Calculated properties

double perovskite InNaRb2F6 by PET-OMAD-S (machine-learned potential) → volume 16 Å³/atom
B1 BaS, (001) biaxial strain, ε = +0.5% by PBE+D3 (remark: doubtful) → mean electron effective mass 0.41 m_e
tetragonal PdLi4H4 in I4/mmm by r2SCAN → resistivity at 300 K of a square wire 8 nm wide in r2SCAN 36.5 μΩ cm
monoclinic NbKBr6 in Cm by r²SCAN+rVV10 → net magnetic moment 0.0 μB/atom
monoclinic NiCaSi2O6 in C2/c by rigid-ion Morse (force field) → volume 11 Å³/atom; vs experiment: volume 10.88 Å³/atom (diffraction)
tetragonal NiMgH6 in P4_2/mmc by r2SCAN → formation energy -0.1 eV/atom
C49 ZrSi2 by PET-OMAD-S (machine-learned potential) → volume 16 Å³/atom; vs experiment: volume 16.71 Å³/atom (diffraction)
orthorhombic Mn2RbAsS in Pnma by HSE06 → calculated least direct gap 2.26 eV
trigonal InScN2 in P3m1 by PBEsol (remark: doubtful) → static dielectric constant 15
CdI2-type HfSe2, 2D form, thickness of 2 layers by r²SCAN+D3(BJ) → cleavage energy 0.4 J/m2
Cs2CuHCl6 in P42/mnm by the Bethe-Salpeter equation (on r²SCAN's bands) → binding energy of the lowest singlet exciton by the Bethe-Salpeter equation 1.469 eV, height of the first bright exciton above the lowest singlet 772 meV, separation of the lowest singlet from the first that isn't dark 772 meV, total oscillator strength of the first bright exciton 0.17 per nm³, best-polarised oscillator strength of the first bright exciton 0.3 per nm³, height of the lowest singlet exciton above the lowest triplet 261.2 meV
monoclinic Cu3Ag5S4 in C2/m by r²SCANh → formation energy -0.2 eV/atom
Bi2Sb2SeTe5, neutral Se-on-Te antisite (next to 1 Bi and 2 Sb) in a sheet, 20-atom cell by r2SCAN (remark: doubtful) → electron affinity 4.6 eV
monoclinic YCI in C2/m by r²SCAN+rVV10 → density 5.14 g/cm³, energy above competing phases -20 meV/atom, cohesive energy 5.56 eV/atom, states at Fermi level 0.33 per eV per atom
ZrS2, sheet, two layers, parallel, S over a deeper S by PBE+D3(BJ) → binding energy of the two layers 0.386 J/m²
AlCu in P63/mmc by PBEsol (remark: without LO-TO splitting) → highest zone-center phonon frequency 288 cm-1
monoclinic KAsH2 in P2_1 by r²SCAN+rVV10 → density 2.36 g/cm³, energy above competing phases -1 meV/atom, cohesive energy 2.46 eV/atom
BeZnS2 in P3m1, -1% uniaxial strain along [0001] by rSCAN → mean electron effective mass 0.47 m_e
β-ZrNBr by r²SCAN+D4 → density-of-states mass of the electrons 2.82 mₑ, electrons' least distance to the next band, among the states near their edge 1.13 eV, electron mass in the lightest direction 0.54 mₑ, electrons' distance to the next band at their edge 1.18 eV, density-of-states mass of the holes 1.32 mₑ, holes' least distance to the next band, among the states near their edge 0.74 eV
cubic MgC2N2 in P-43m by r2SCAN → change of the mean refractive index with pressure 6.05 10⁻³ per GPa, largest acousto-optic figure of merit for longitudinal sound 1.39 10⁻¹⁵ s³/kg, largest Brillouin figure n⁷p²/ρv 66.9 10⁻⁹ m² s/kg
CrB-type NiB by r²SCAN, from the Fermi surface → mean plasma frequency 5.09 eV
NaSbSe2 in Fd-3m by r2SCAN → mean electron effective mass 0.28 m_e
spinel CdY2S4, at 1.5 GPa by PBEsol (remark: doubtful) → static dielectric constant 14
L21 InPd2Y by r2SCAN → calculated band gap 0.0 eV
orthorhombic Ni2MgRb2Se4 in Fmmm by r²SCAN+rVV10 → density 4.42 g/cm³, cohesive energy 3.55 eV/atom
monoclinic TaBiO4 in P2_1 by r²SCAN+D3 → density 9.20 g/cm³; vs experiment: TaBiO4 (phase not stated): density 9.149 g/cm³ (from XRD lattice parameters)
orthorhombic AuKO2 in Cmce by r2SCAN → density 6.76 g/cm³, energy above competing phases -122 meV/atom, cohesive energy 3.41 eV/atom; vs experiment: AuKO2 (Pmmm): density 7.06 g/cm³ (X-ray powder diffraction)
orthorhombic CaSO4 in I222 by HSE06 → calculated band gap 7.7 eV
Pd2AgAuH2 in Cmmm by isotropic Eliashberg theory in PBEsol → superconducting temperature by isotropic Eliashberg theory 2.2 K
hexagonal TaLi3O4 in P6_3mc by HSE06 → volume 11 Å³/atom; vs experiment: TaLi3O4 (C2/c): volume 9.43 Å³/atom (293 K, diffraction)
tetragonal CuCaO2 in P4/mmm by PBEsol → formation energy -1.9 eV/atom
tetragonal SnZnP2 in P-4m2, Te_P center, 1 out of 16 by PBE → substitution energy 0.7 eV